DFT results

| formula | symmetry | case | functional | remark | result | measured |
|---|---|---|---|---|---|---|
| GaAuCu | Ama2, No. 40 | - | DFT (r2SCAN) | - | quadrupole coupling size (Ga) 11.6 MHz; highest NQR line (Ga) 5.85 MHz | - |
| AgI(110)/HgCdTe2(112) [zincblende (110)], lattice match 3 | - | - | r²SCAN+rVV10 with dielectric-dependent hybrid r²SCAN band edges | not checked against measurements | valence offset (film less substrate) -0.75 eV; conduction offset (film less substrate) 1.71 eV | - |
| GaRuFeTi | I-4m2, No. 119 | - | DFT (r2SCAN) | - | field gradient Vzz (Ru) 0.68 ×10²¹ V/m²; field gradient's asymmetry (Ru) 0.00; quadrupole coupling size (Ru) 7.53 MHz; highest NQR line (Ru) 2.26 MHz; field gradient Vzz (Ga) -0.08 ×10²¹ V/m²; field gradient's asymmetry (Ga) 0.12 | - |
| La2RuAuN | P4/mmm | - | DFT (r2SCAN) | - | electrons per atom (filled shells, Au 5d) 9.6; band centre from the Fermi level (filled shells, Au 5d) -4.91 eV; electrons per atom (filled shells, N 2p) 3.9; band centre from the Fermi level (filled shells, N 2p) -4.85 eV | - |
| Zn2CdMg2Se5 | I-4m2, No. 119 | using the Mg2CdZn2S5 cell parameters | DFT (r2SCAN) | - | calculated smallest direct gap 2.668 eV | - |
| Cd3Rb4Cl10 | I4/mmm, No. 139 | - | hybrid DFT (HSE06) | - | calculated least direct gap 4.32 eV; calculated band gap with spin-orbit coupling 3.58 eV | - |
| TiCuSiAs | P4/nmm | - | DFT (PBEsol) | - | formation energy -0.55 eV/atom | - |
| ZrFeCl6 | C2/c, No. 15 | - | r²SCAN+U+rVV10 shifted to the HSE06 gap | - | onset of direct absorption at 1 per μm 3.31 eV; calculated onset above band gap 0.04 eV; onset of direct absorption at 10 per μm 4.14 eV; direct absorption at 589 nm 0.00 per μm; efficiency of an ideal solar cell 0.5 μm thick by direct absorption 1.7 % | - |
| Ga8Ba3 | Immm, No. 71 | - | DFT (r2SCAN) | - | magnetic moment 0.00 μB/atom | - |
| Pt8Fe2Ti | C2/m, No. 12 | - | DFT (r2SCAN) | - | formation energy -0.48 eV/atom | - |
| W5Nb5Ta2 | C2/m, No. 12 | - | DFT (r2SCAN) | - | density 14.20 g/cm³; energy above competing phases 33 meV/atom; cohesive energy 7.36 eV/atom; states at Fermi level 0.81 per eV per atom | - |
| AgBSe2 | C2/c, No. 15 | - | r²SCAN+rVV10 | - | mean Bader basin volume (Ag) 20.2 Å³; mean Bader basin volume (B) 6.8 Å³; mean Bader basin volume (Se) 25.8 Å³ | - |
| Cu2CdSiS4 | Pmn21 | - | r²SCAN+D3(BJ)-ATM | - | volume 18.9 Å³/atom | volume = 19.24 Å³/atom (diffraction) |
| Be2Ge | Fm-3m | - | DFT (PBEsol) | - | bulk modulus 97 GPa | - |
| magnesium metasilicate | Pbca, No. 61 | - | DFT (r2SCAN) | - | rms displacement at 298 K (O, a) 0.072 Å; rms displacement at 298 K (O, b) 0.073 Å; rms displacement at 298 K (O, c) 0.078 Å | - |
| MgAg2SbS4 | I-4, No. 82 | - | r²SCAN+rVV10 | - | quadrupole coupling size (Sb) 16.8 MHz; highest NQR line (Sb) 5.03 MHz; field gradient Vzz (S) 11.5 ×10²¹ V/m²; field gradient's asymmetry (S) 0.13; quadrupole coupling size (S) 19.3 MHz; highest NQR line (S) 9.67 MHz | - |
| FeCa3N3 | P63/m, No. 176 | - | DFT (r2SCAN) | - | states at the Fermi level 0.16 per eV per atom | - |
| double perovskite TaYbBa2O6 | - | - | B3LYP | - | calculated least direct gap 4.46 eV | - |
| C16H12N2O4PbS | P-1 | - | r²SCAN+rVV10 | - | electrons per atom (filled shells, S 3p) 4.0; band centre from the valence band top (filled shells, S 3p) -2.18 eV | - |
| Cu4Si | I4/m, No. 87 | +0.75% uniaxial deformation along [001] | PET-MAD-S 1.6 (machine-learned potential) | - | volume 11.6 Å³/atom | - |
| BTO | Amm2, No. 38 | - | DFT (r2SCAN) | - | depth of the self-trapped electron's level 0.89 eV; electron self-trapping energy 0.13 eV; depth of the level of an electron self-trapped on Ti 0.89 eV | - |
| SnGaKSeS3 | P1, No. 1 | - | DFT-LDA | - | lowest optical phonon at the zone centre (negative if imaginary) 61.99 cm⁻¹ | - |
| VSbSe3 | Pnma, No. 62 | - | r²SCAN+rVV10 | - | nearest neighbours (V–Se) 2.42 Å; nearest neighbours (Sb–Se) 2.63 Å | - |
| tetragonal BaTiO3(110)/NbBO4(100) | - | - | r²SCAN+rVV10 with HSE06 band edges | - | valence offset (film less substrate) -0.361 eV; conduction offset (film less substrate) -1.38 eV | - |
| Cd2ZnSe3 | Imm2 | - | hybrid DFT (HSE06) | - | calculated band gap 1.67 eV | Cd2ZnSe3 (alloy, P63mc): band gap = 1.99 eV (295 K, photoluminescence) |
| SnZn6O8 | Fm-3m, No. 225 | - | SevenNet-l3i5 (machine-learned potential) | - | shear modulus (Hill average) 48.97 GPa; Young's modulus (Hill average) 131.5 GPa; elastic constant C11 181.1 GPa; elastic constant C12 117.7 GPa; elastic constant C44 65.53 GPa; Poisson's ratio (Hill average) 0.342 | - |
| PdCoLiF6 | P42nm, No. 102 | - | r²SCAN+U shifted to the HSE06 gap | - | refractive index at 589 nm (across c) 1.77; refractive index at 589 nm (along c) 2.30 | - |
| GaTi3H | Pm-3m, No. 221 | - | DFT (r2SCAN) | - | plasma frequency 2.67 eV; rms Fermi velocity 2.15 ×10⁵ m/s; resistivity times mean free path 16.4 ×10⁻¹⁶ Ω m² | - |
| PtPd4Ti2 | C2/m, No. 12 | - | DFT (r2SCAN) | - | states at the Fermi level per eV per atom of its element (Ti 3d) 0.74; states at the Fermi level per eV per atom of its element (Pd 4d) 0.14; states at the Fermi level per eV per atom of its element (Pt 5d) 0.22 | - |
| Er4BaSi5O17 | P21/m, No. 11 | - | DFT (r2SCAN) | - | bulk modulus 126 GPa | - |
| Zr2Ti2N3 | C2/m, No. 12 | using the Ti2V2N3 cell parameters | WC | - | density of states within about 0.2 eV of the Fermi level 0.355 states/eV per atom | - |
| selenium monosulfide | C2, No. 5 | - | r²SCAN+rVV10 | - | field gradient Vzz (Se) -56.6 ×10²¹ V/m²; field gradient's asymmetry (Se) 0.45; field gradient Vzz (S) -23.5 ×10²¹ V/m²; field gradient's asymmetry (S) 0.60; quadrupole coupling size (S) 39.5 MHz; highest NQR line (S) 20.9 MHz | - |